Th2Zn17 (R-3m, No. 166) by PET-MAD corrected by r2SCAN, by thermodynamic integration => heat of fusion by a potential corrected by DFT 336 kJ/mol, change of volume on melting by a potential corrected by DFT 9.2 %, melting point 1238 K; vs lab value: melting point = 1288 K (thermal analysis in sealed Ta crucibles)
Pt11In5 (P2/m) by PET-MAD corrected by r2SCAN, by thermodynamic integration => heat of fusion by a potential corrected by DFT 267 kJ/mol, change of volume on melting by a potential corrected by DFT 7.8 %, melting point 1181 K